Simulation summary

According to r2SCAN meta-GGA, monoclinic ordered In₀.₅Al₀.₅S (C2/c, No. 15) has a mean atomic volume of 24.8 Å³ per atom.
At the r2SCAN meta-GGA level, TiPd2Zn (I4/mmm) shows a mean atomic volume of 14.6 Å³ per atom.
As measured, CdS (F-43m) has a volume of 24.81 Å³/atom (diffraction). At the PET-OMAD-S (machine-learned potential) level, CdS (P63mc) shows a mean atomic volume of 24.7 Å³ per atom.
According to r2SCAN+rVV10, monoclinic KPSe₄Sr (P2₁/m, No. 11) has a net spin moment of 0.00 μB per atom.
At the r2SCAN meta-GGA level, cubic Ga₂Li₂Rh₃Ru (Pn3̄m, No. 224) shows a mean atomic volume of 12.8 Å³ per atom.
At the r2SCAN meta-GGA level, orthorhombic CVW (Pmn2₁, No. 31) shows a min. optical phonon freq. at Γ (imag. as negative) of 135.4 1/cm.
At the r2SCAN+rVV10 level, KAsF6 (R3m) shows a ρ of 2.94 g/cc and a cohesive energy per atom of 3.81 eV per atom.
According to r2SCAN+U, KCo3O4 (Pmn21) has a ρ of 4.35 g/cc.
According to r2SCAN+rVV10, IrTeCl (P63mc) has a ρ of 8.26 g/cc, an E_hull (compound itself excluded from the hull) of 57 meV per atom and a cohesive energy per atom of 4.26 eV per atom.
According to PET-OMAD-S (machine-learned potential), ZrSiC2 (P63mc) has an E_f of 0.05 eV per atom.
At the HSE06 hybrid DFT level, orthorhombic Ba₃Fe₂O₇ (Cmce, No. 64) shows an E_f of -2.15 eV per atom.
At the r2SCAN meta-GGA level, rhombohedral SiSr₂Zn (R3m, No. 160) shows a ρ of 3.42 g/cc, a cohesive energy per atom of 2.83 eV per atom and a density of states at the Fermi level of 0.30 per eV per atom.